{"compound": "BeO", "space_group": "P42/mnm", "system": "S on O's site", "method": "HSE06", "remark": "further charges may be stable", "transition level (4+/3+) above Ev [eV]": 0.07, "transition level (4+/3+) below Ec [eV]": 9.07, "transition level (3+/+) above Ev [eV]": 0.81, "transition level (3+/+) below Ec [eV]": 8.32, "donor level (+/0) above Ev [eV]": 1.60, "donor level (+/0) below Ec [eV]": 7.54}
{"compound": "MgZrO3", "space_group": "R3c", "method": "r2SCAN", "total magnetic moment per atom [μB/atom]": 0.0}
{"compound": "Zn2CdHgS3Se", "space_group": "Amm2", "system": "+2.25% biaxial strain in the (100) plane", "method": "LDA", "remark": "without LO-TO splitting", "highest-frequency Γ mode without LO–TO splitting [cm-1]": 309}
{"compound": "P3121 BeF2(10-10) on R-3c Al2O3(01-12)", "method": "r2SCAN+rVV10", "work per unit area to separate the interface into two free surfaces [J/m^2]": 2.31, "shortest nearest-neighbor distance across the interface [Å]": 1.56, "potential step due to the interface dipole [eV]": 1.12}
{"compound": "Ca3STe2", "space_group": "I4/mmm", "system": "keeping the Sr3STe2 lattice", "method": "HSE06", "computed minimum vertical band gap [eV]": 2.991}
{"compound": "(10-11) kagome SnFe surface", "system": "2 Fe termination above Sn", "method": "r2SCAN", "electron work function [eV]": 3.9, "experiment": "SnFe (hexagonal kagome (alternating Fe3Sn and Sn2 layers), P6/mmm): work function 4.1 eV (film, (0001) face, secondary electron cut-off photoemission)"}
{"compound": "TiTa2W", "space_group": "Fm-3m", "method": "r2SCAN", "color coordinate L*": 72, "color coordinate a*": 4, "b* (CIELAB color)": -2, "chroma C*": 4}
{"compound": "Ga2SbSe4", "space_group": "P4/nnc", "system": "substitutional iodine on the selenium site, optimal growth conditions for forming the defect", "method": "r2SCAN+rVV10 with HSE06 band edges", "defect formation energy at the valence band maximum (q = +1) [eV]": 0.23, "defect formation energy at the valence band maximum (q = -1) [eV]": 4.04, "defect formation energy at the valence band maximum (q = -2) [eV]": 5.56, "defect formation energy at the valence band maximum (q = -3) [eV]": 7.11}
{"compound": "VNb2C2", "space_group": "C2/m", "method": "r2SCAN with the coupling to phonons", "Sommerfeld constant γ from r2SCAN [mJ/(mol K²)]": 6.42}
{"compound": "Bi2Ni4Zr2HfSb2", "space_group": "I-42m", "system": "for T = 600 K", "method": "r2SCAN", "phonon frequency below which 50% of the heat is carried for a grain size of 100 nm [cm-1]": 58, "phonon frequency below which 90% of the heat is carried for a grain size of 100 nm [cm-1]": 139}
{"compound": "Au2Mg2Sc", "space_group": "Pmmn", "method": "r2SCAN", "average net Bader charge per Sc atom [e]": 1.62, "average net Bader charge per Mg atom [e]": 1.50, "average net Bader charge per Au atom [e]": -2.31}
{"compound": "RaAc2PtO5", "space_group": "P4/mbm", "system": "at 600 K", "method": "r2SCAN", "median heat-carrier MFP [nm]": 2.7, "median velocity of the phonons responsible for heat conduction [km s⁻¹]": 2.0, "median relaxation time τ of the heat carriers [ps]": 2.1}
{"compound": "Y2GeO5", "space_group": "C2/c", "method": "r2SCAN", "Vzz(Ge) [×10²¹ V/m²]": 4.12, "electric field gradient asymmetry η at the germanium nucleus": 0.80, "unsigned quadrupole coupling constant (QCC) of Ge [MHz]": 19.5, "highest nuclear quadrupole resonance frequency of germanium [MHz]": 3.08}
{"compound": "SnNiCu2", "space_group": "P4/nmm", "method": "PET-OMat-S (machine-learned potential)", "bulk modulus K [GPa]": 127}
{"compound": "Mo2AlCsO8", "space_group": "P-3m1", "method": "r2SCAN", "r2SCAN gap without SOC [eV]": 4.36}
{"compound": "SnY2Si", "space_group": "P21/m", "method": "r2SCAN", "reflectance (λ = 450 nm) [%]": 45, "reflectance (λ = 550 nm) [%]": 44, "reflectance (λ = 633 nm) [%]": 41, "reflectance (λ = 650 nm) [%]": 41}
{"compound": "LiRbS", "space_group": "P4/nmm", "method": "r2SCAN", "frequency of the most intense IR-active phonon [cm-1]": 279, "band strength A of the most intense IR absorption [km/mol]": 528, "sum of IR intensities [km/mol]": 811, "maximum polar-mode LO frequency ωLO [cm-1]": 424}
{"compound": "Sn4PdLa", "space_group": "Cmcm", "method": "r2SCAN", "color coordinate L*": 84, "color coordinate a*": -2, "b* (CIELAB color)": 4, "chroma C*": 4}
{"compound": "KH (110)/Ca2V2O7 (001)", "method": "r2SCAN+rVV10 with HSE06 band edges", "VBO (KH − Ca2V2O7) [eV]": 2.47, "CBO (KH − Ca2V2O7) [eV]": 2.46}
{"compound": "Al2CaSr", "space_group": "Amm2", "method": "r2SCAN", "unscreened intraband plasma energy [eV]": 3.31, "lowest unscreened intraband plasma energy over electric-field directions [eV]": 2.62, "lowest bulk plasmon energy [eV]": 10.94, "localized surface plasmon resonance quality factor −ε1/ε2 at 633 nm": 0.20, "opaque-surface solar absorptance α_sol [%]": 47, "daylight transmittance of a 10 nm film [%]": 39}
{"compound": "Sn3NiCo3Zr3", "space_group": "P3m1", "method": "r2SCAN", "E_form [eV atom⁻¹]": -0.5}
{"compound": "Ta3HfC2As2", "space_group": "P3m1", "method": "r2SCAN", "lattice parameter a [Å]": 3.347, "c-axis lattice parameter [Å]": 11.96, "crystallographic density Dx [g/cm^3]": 12.80, "average distance from each atom to its closest neighbor [Å]": 2.343}
{"compound": "PuCuPb2O8", "space_group": "C2/m", "method": "r2SCAN", "energy above the convex hull [meV per atom]": 63, "E_coh [eV atom⁻¹]": 4.40, "crystallographic density Dx [g/cm^3]": 8.48, "formation enthalpy with spin-orbit coupling [eV atom⁻¹]": -1.440}
{"compound": "ZrO2", "space_group": "Pca21", "system": "+0.5% equibiaxial strain in (010)", "method": "r2SCAN", "E_strain [meV per atom]": 0.656, "average in-plane stress (tensile positive) [GPa]": 1.836}
{"compound": "Re3As7", "space_group": "Im-3m", "method": "r2SCAN", "unscreened intraband plasma energy [eV]": 1.75, "lowest bulk plasmon energy [eV]": 22.03, "opaque-surface solar absorptance α_sol [%]": 53, "daylight transmittance of a 10 nm film [%]": 17, "⟨ε2^inter⟩ (800–2500 nm)": 7.9}
{"compound": "Ta3PdCu", "space_group": "I4mm", "method": "r2SCAN", "remark": "metallic, and in good metals electrons carry most of the heat", "B/G ratio": 2.67, "longitudinal elastic wave velocity (vl) [km s⁻¹]": 4.60, "sound velocity vT (shear mode) [km s⁻¹]": 2.30, "Debye sound velocity vD [km s⁻¹]": 2.58, "Debye temperature TD [K]": 304, "κ_min [W m-1 K-1]": 0.80}
{"compound": "KBe2BO3F2", "space_group": "R-3c", "system": "hole-type charge carriers", "method": "r2SCAN with spin–orbit coupling", "thermoelectric power (TEP) at 600 K with doping of 1e+18 per cubic centimetre [uV/K]": 790, "thermoelectric power (TEP) at 600 K with doping of 1e+19 per cubic centimetre [uV/K]": 592, "thermoelectric power (TEP) at 600 K with doping of 1e+20 per cubic centimetre [uV/K]": 394, "thermoelectric power (TEP) at 600 K with doping of 1e+21 per cubic centimetre [uV/K]": 199}
{"compound": "D022 Al3V", "space_group": "I4/mmm", "system": "conduction-band electrons", "method": "r2SCAN with spin–orbit coupling", "remark": "The undoped crystal's own electrons and holes change the coefficient by 10 μV/K or more up to 10²⁰ per cm³ at 300 K, up to 10²¹ at 600 K and up to 10²¹ at 900 K, and the second set's often at heavier doping and lower temperature too. Those values, of which some even have their sign reversed, hang on the overlap, and on giving electrons and holes the same relaxation time. HSE06 gives these bands no gap", "thermoelectric power (TEP) at 600 K with doping of 1e+18 per cubic centimetre [uV/K]": 3, "thermoelectric power (TEP) at 600 K with doping of 1e+19 per cubic centimetre [uV/K]": 3, "thermoelectric power (TEP) at 600 K with doping of 1e+20 per cubic centimetre [uV/K]": -3, "thermoelectric power (TEP) at 600 K with doping of 1e+21 per cubic centimetre [uV/K]": -40}
{"compound": "MnBa2TeO6", "space_group": "Fm-3m", "method": "r2SCAN+U", "single-axis rms displacement u_rms (Ba, 0 K) [Å]": 0.035, "single-axis rms displacement u_rms (Mn, 0 K) [Å]": 0.042, "single-axis rms displacement u_rms (Te, 0 K) [Å]": 0.027, "single-axis rms displacement u_rms (O, 0 K) [Å]": 0.060}
{"compound": "Ga2TeSe", "space_group": "P-6m2", "system": "+1.2% strain applied along the [11-20] axis", "method": "r2SCAN+D3(BJ)", "lowest zone-center optical phonon frequency (negative if imaginary) [cm-1]": 18.15}
{"compound": "beta-brass (ZnCu)", "space_group": "Pm-3m", "method": "r2SCAN", "reflectance (λ = 450 nm) [%]": 37, "reflectance (λ = 550 nm) [%]": 92, "reflectance (λ = 633 nm) [%]": 96, "reflectance (λ = 650 nm) [%]": 96}
{"compound": "Zn4Ag8La", "space_group": "I4/mmm", "system": "XPS Ag 3d signal, reference: silver, in space group 225", "method": "r2SCAN", "Fermi-level-referenced binding energy (BE) [eV]": 368.58, "XPS chemical shift [eV]": 0.28, "initial-state component of the XPS chemical shift [eV]": 0.33, "core-hole screening contribution to the binding energy shift [eV]": -0.06}